Simulation summary

r2SCAN+U gives holmium orthoferrite (HoFeO3) (remark: 4f moments left out) a maximum local magnetic moment of 3.93 Bohr magnetons, a saturation magnetisation μ_0M_s of 0.00 T and an energy of the lowest non-ferromagnetic order relative to the ferromagnetic state of -205 meV per magnetic atom. Measurements on it find an ordered moment of 7.5 μB (for Ho, 1.25 K, neutron powder diffraction) and a saturation magnetisation of 0.00917 T (orthoferrite (perovskite), 298 K, weak net moment of canted antiferromagnet).
r2SCAN predicts that NaNiSe [#129] has a maximum local magnetic moment of 0.90 Bohr magnetons, a saturation magnetisation μ_0M_s of 0.22 T, an abs(P(E_F)) of 100 % and an energy of the lowest non-ferromagnetic order relative to the ferromagnetic state of 6.1 meV per magnetic atom.
r2SCAN+U predicts that AgPdCrF6 [#216] has a maximum local magnetic moment of 2.47 Bohr magnetons, a saturation magnetisation μ_0M_s of 0.44 T and an energy of the lowest non-ferromagnetic order relative to the ferromagnetic state of 24 meV per magnetic atom.
r2SCAN gives CsNaFe2O4 [C2221] a maximum local magnetic moment of 3.49 Bohr magnetons, a saturation magnetisation μ_0M_s of 0.00 T and an energy of the lowest non-ferromagnetic order relative to the ferromagnetic state of -468 meV per magnetic atom.
r2SCAN+rVV10 gives RbMnTaS4 [Ama2] a maximum local magnetic moment of 4.15 Bohr magnetons, a saturation magnetisation μ_0M_s of 0.00 T and an energy of the lowest non-ferromagnetic order relative to the ferromagnetic state of -7 meV per magnetic atom.
r2SCAN predicts that Ta4Co2N [Fd-3m] has a maximum local magnetic moment of 1.34 Bohr magnetons, a saturation magnetisation μ_0M_s of 0.36 T, an abs(P(E_F)) of 59 % and an energy of the lowest non-ferromagnetic order relative to the ferromagnetic state of 35 meV per magnetic atom.
r2SCAN predicts that Ca5Ni2N6 [#139] has a maximum local magnetic moment of 1.07 Bohr magnetons, an abs(P(E_F)) of 28 % and an energy of the lowest non-ferromagnetic order relative to the ferromagnetic state of -21 meV per magnetic atom.
r2SCAN+U predicts that Sr2CoCrO5 [#46] has a maximum local magnetic moment of 2.43 Bohr magnetons, a saturation magnetisation μ_0M_s of 0.47 T, an abs(P(E_F)) of 100 % and an energy of the lowest non-ferromagnetic order relative to the ferromagnetic state of 6 meV per magnetic atom.
PBE predicts that YbNiH [#63] has a maximum local magnetic moment of 0.22 Bohr magnetons, a saturation magnetisation μ_0M_s of 0.10 T, an abs(P(E_F)) of 63 % and an energy of the lowest non-ferromagnetic order relative to the ferromagnetic state of 2 meV per magnetic atom.
r2SCAN+U gives Mn2Fe3F15 [#5] a maximum local magnetic moment of 4.08 Bohr magnetons, a saturation magnetisation μ_0M_s of 0.00 T and an energy of the lowest non-ferromagnetic order relative to the ferromagnetic state of -77 meV per magnetic atom.
r2SCAN+U predicts that RbFeCrF6 [#119] has a maximum local magnetic moment of 3.46 Bohr magnetons, a saturation magnetisation μ_0M_s of 0.63 T and an energy of the lowest non-ferromagnetic order relative to the ferromagnetic state of 4 meV per magnetic atom.
r2SCAN+U predicts that NaNiFeO3 [#11] (remark: the magnetic order is undecided) has a maximum local magnetic moment of 3.88 Bohr magnetons, a saturation magnetisation μ_0M_s of 0.00 T and an energy of the lowest non-ferromagnetic order relative to the ferromagnetic state of -65 meV per magnetic atom.
r2SCAN gives Zr2CH [P3m1] a maximum local magnetic moment of 0.11 Bohr magnetons, a saturation magnetisation μ_0M_s of 0.14 T, an abs(P(E_F)) of 66 % and an energy of the lowest non-ferromagnetic order relative to the ferromagnetic state of 26 meV per magnetic atom.
r2SCAN gives MnRu2 [#62] a maximum local magnetic moment of 3.31 Bohr magnetons, a saturation magnetisation μ_0M_s of 0.00 T, an abs(P(E_F)) of 0.0 % and an energy of the lowest non-ferromagnetic order relative to the ferromagnetic state of -143 meV per magnetic atom.
r2SCAN gives Tl3MnFeTe4 [#1] a maximum local magnetic moment of 4.12 Bohr magnetons, a saturation magnetisation μ_0M_s of 0.00 T and an energy of the lowest non-ferromagnetic order relative to the ferromagnetic state of -277.4 meV per magnetic atom.
r2SCAN predicts that NaCo2Ge2 [#139] has a maximum local magnetic moment of 0.62 Bohr magnetons, a saturation magnetisation μ_0M_s of 0.00 T, an abs(P(E_F)) of 0.0 % and an energy of the lowest non-ferromagnetic order relative to the ferromagnetic state of -7 meV per magnetic atom.